Calculated properties

Compound & Symmetry & Case & experimental value & Method & Remark & Result \\
\hline
SrZr(PO$_{4}$)$_{2}$ & #2 & O interstitial & - & r2SCAN with HSE06 band edges & - & number of unpaired electrons per defect of charge +2 0.00; number of unpaired electrons per defect of charge +1 1; number of unpaired electrons per defect of charge 0 0.00; number of unpaired electrons per defect of charge -2 0.00 \\
Cs$_{2}$AgBr$_{7}$ & #139 & - & - & hybrid DFT (HSE06) & - & calculated E$_{gap}$ 1.37 eV \\
ordered Hg$_{0.5}$Cd$_{0.5}$Te & #8 & - & - & r2SCAN+rVV10 shifted to the HSE06 gap & - & n$_{∞}$ 3.03; ε$_{inf}$ 9.16; refractive index at 589 nm 3.21; Δn(λ → ∞) 0.022; double refraction for 589 nm light 0.045; photon energy hν at the 1 per micron onset of direct absorption 0.78 eV \\
C$_{12}$H$_{12}$N$_{10}$NiO$_{4}$S$_{2}$ & #2 & - & - & hybrid DFT (HSE06) & - & calculated direct band gap 3.58 eV \\
Pm-3m TlBr(110) on P63/mmc InGaO3(11-20) & - & - & - & r2SCAN+rVV10 & - & work of separation W$_{sep}$ 0.74 J/m^2; closest atomic contact across the interface 2.54 Å; interfacial dipole energy -0.05 eV \\
AgZnGaSe$_{3}$ & #8 & - & - & r2SCAN+rVV10 & - & electron effective mass for density of states calculations 0.11 m0; N$_{C}$ (300 K) 8.8e+17 per cm³; energy offset of the second conduction band from the first 1.85 eV; effective mass of holes 0.75 m0; m*$_{DOS}$,h 1.9 m0; N$_{V}$ (300 K) 6.4e+19 per cm³ \\
NaTa$_{3}$O$_{8}$ & #72 & - & - & DFT (r2SCAN) & - & effective hole mass along the crystallographic c axis 0.53 m0; hole effective mass along the b axis 5.6 m0; hole eff. mass (a direction) 5.8 m0 \\
CaCu5-type YbNi$_{5}$ & - & - & formation enthalpy = -125.4 kJ/mol, or -0.2166 eV/atom & DFT (r2SCAN) & - & ΔH$_{f}$ -0.20 eV per atom \\
MnTaV$_{2}$O$_{8}$ & #65 & - & - & r2SCAN+U & - & ΔH$_{f}$ -2.58 eV per atom \\
Co$_{2}$MnSi(111) (Fm$\bar{3}$m)/Ca$_{4}$Sb$_{2}$O(001) (I4/mmm) contact & - & - & - & r2SCAN+rVV10 with HSE06 band edges & this method failed a lab check: a barrier's change between two metals on one substrate & electron injection barrier 0.13 eV; hole injection barrier 1.24 eV \\
Sr$_{2}$NdTaO$_{6}$ & #14 & N-on-O substitution, site 4e at 0.37 0.27 0.56 & - & r2SCAN with HSE06 band edges & 4f levels left out & (2+/3+) defect level above the top of the valence band 1.14 eV; (2+/3+) defect level below the bottom of the conduction band 4.13 eV; (-/0) defect level above the top of the valence band 2.15 eV; (-/0) defect level below the bottom of the conduction band 3.12 eV \\
BaCa$_{2}$LaTe$_{4}$ & #10 & - & - & r2SCAN+rVV10 & - & CIE L* 49; a* (CIELAB colour) 1; b* value -14; CIELAB chroma 14 \\
CdZn3Se4 & P-43m & Li on Cd's site & - & hybrid DFT (HSE06) & further charges may be stable & (-/+) defect level above the top of the valence band 0.14 eV; (-/+) defect level below the bottom of the conduction band 1.96 eV \\
Al5InP2As4 & P3m1 & - & - & HLE17 & - & strong-absorption edge at α = 10 × 10⁴ cm⁻¹ 2.969 eV; power reflection coefficient at 589 nm 25.96 %; refractive index at 589 nm 3.075; imaginary part of the refractive index at 589 nm 0.082; refractive index at 193 nm 1.788; imaginary part of the refractive index at 193 nm 2.673 \\
monticellite (calcium magnesium orthosilicate) & #62 & - & thermal conductivity = 3.18 W/(m K) (monticellite, 298 K), thermal conductivity = 3.31 W/(m K) (polycrystal, 98.3% dense, 308 K, steady state on a machined disk) & DFT (r2SCAN) & - & κ$_{L}$ along a at room temperature (BTE, r2SCAN) 5.09 W m⁻¹ K⁻¹; lattice thermal conductivity along the b axis at room temperature (BTE, r2SCAN) 7.74 W m⁻¹ K⁻¹; phonon thermal conductivity along the c axis at room temperature from r2SCAN Boltzmann transport calculations 7.68 W m⁻¹ K⁻¹; phonon mean free path at 50% cumulative lattice thermal conductivity at room temperature (BTE, r2SCAN) 25.8 nm; average LTC at room temperature excluding isotope scattering, from r2SCAN Boltzmann transport calculations 6.95 W m⁻¹ K⁻¹; 4ph scattering rate Γ$_{4ph}$ normalised by the total rate for heat-carrying modes at room temperature (BTE with r2SCAN force constants) 5.0 % \\
V$_{6}$CrSn & #200 & - & - & DFT (r2SCAN) & - & V/N 14.1 Å3/atom \\
Hf$_{2}$N$_{2}$S(01$\bar{1}$1) (P$\bar{3}$m1)/MgS(100) (Fm$\bar{3}$m) interface & - & - & - & r2SCAN+rVV10 & - & work of separation W$_{sep}$ 1.31 J/m^2; closest atomic contact across the interface 2.08 Å; interfacial dipole energy 0.955 eV \\
InSb (indium(III) antimonide) & #129 & - & - & rVV10 & - & lowest optical phonon frequency at Γ (imaginary shown as negative) 44.71 cm⁻¹ \\
CdPb$_{7}$Te$_{8}$ & #160 & on the lattice of CdHg7Te8 & - & DFT (r2SCAN) & - & ⟨d$_{NN}$⟩ 2.893 Å; ⟨d$_{NN}$⟩ (Pb site, 4-fold coordination) 2.916 Å \\
NiIrO$_{4}$ & #65 & - & - & DFT (r2SCAN) & - & total DOS at the Fermi energy calculated with SOC 0.14 per eV per atom; cohesive energy per atom with spin-orbit coupling (SOC) 4.70 eV per atom \\
YIn$_{4}$ & #74 & - & - & DFT (r2SCAN) & - & plasma energy ħω_p 4.28 eV; root mean square (RMS) electron velocity on the Fermi surface 7.18 ×10⁵ m/s; ρλ 20.9 ×10⁻¹⁶ Ω m²; lowest free-carrier plasma energy 4.17 eV; maximum Drude plasma frequency 4.38 eV; product of bulk resistivity and mean free path (ρ$_{0λ}$) along the optimal axis 20.2 ×10⁻¹⁶ Ω m² \\
tetragonal stannous oxide & - & Ga-on-Sn substitution next to a K-on-Sn substitution & - & DFT (r2SCAN) & - & pair binding energy ($\mathrm{Ga_{Sn}}$[-] + $\mathrm{K_{Sn}}$[-] → ($\mathrm{Ga_{Sn}}$–$\mathrm{K_{Sn}}$)[2-], > 0 is attractive) -0.08 eV \\
CaMn(SeO$_{4}$)$_{2}$ & #148 & - & - & r2SCAN+U shifted to the HSE06 gap & - & n$_{⊥c}$ (λ = 589 nm) 1.86; refractive index at 589 nm for light polarized along c 1.82 \\
AgAlTeSe & Cc & - & - & r2SCAN+rVV10 & - & phonon free energy at 50 K 28 meV/atom; phonon free energy at 100 K 21 meV/atom; phonon free energy at 200 K -4 meV/atom; phonon free energy at 298 K -40 meV/atom; phonon free energy at 600 K -194 meV/atom; phonon free energy at 1000 K -456 meV/atom \\
BiF$_{3}$ (bismuth fluoride) & #62 & n-type conduction & - & HSE06+SOC & - & thermopower at 900 K for a doping level of 1e+18 cm⁻³ -803 μV K⁻¹; thermopower at 900 K for a doping level of 1e+19 cm⁻³ -605 μV K⁻¹; thermopower at 900 K for a doping level of 1e+20 cm⁻³ -406 μV K⁻¹; thermopower at 900 K for a doping level of 1e+21 cm⁻³ -210 μV K⁻¹ \\
CaPd$_{5}$Si$_{3}$ & #62 & - & - & DFT (r2SCAN) & - & ⟨V$_{Bader}$⟩(Ca) 12.8 Å3; ⟨V$_{Bader}$⟩(Pd) 17.8 Å3; ⟨V$_{Bader}$⟩(Si) 13.4 Å3 \\
Ni3PtSi4 & Pmm2 & - & - & DFT (r2SCAN) & - & ΔH$_{f}$ -0.43 eV per atom \\
La$_{2}$NHTe & #119 & - & - & DFT (r2SCAN) & - & bulk modulus B 66 GPa \\
Sc$_{2}$Ge$_{3}$ & #71 & - & - & PET-MAD-S 1.6 (machine-learned potential) & - & bulk modulus B 84 GPa \\
C$_{14}$H$_{15}$FeNO$_{2}$ & #4 & - & - & r2SCAN+rVV10 & - & energy above the convex hull 223 meV/atom; atomisation energy per atom 4.91 eV per atom; density ρ 1.66 g/cm^3 \\
NiSn$_{4}$ & #70 & - & - & DFT (r2SCAN) & - & bare Drude plasma energy 4.46 eV; minimum Drude plasma frequency over polarization directions 4.24 eV; lowest bulk plasmon energy 14.10 eV; quasi-static Q$_{LSPR}$ (−ε$_{1}$/ε$_{2}$) at 633 nm 0.22; solar energy absorption of an opaque layer 33 %; visible light transmission (VLT) through a 10 nm film 13 % \\
CaGa$_{2}$P$_{2}$ & #194 & S-on-P substitution & - & r2SCAN with HSE06 band edges & - & (0/+) defect level above the top of the valence band 0.57 eV; (0/+) defect level below the bottom of the conduction band 0.19 eV; (-/0) defect level above the top of the valence band 0.72 eV; (-/0) defect level below the bottom of the conduction band 0.04 eV \\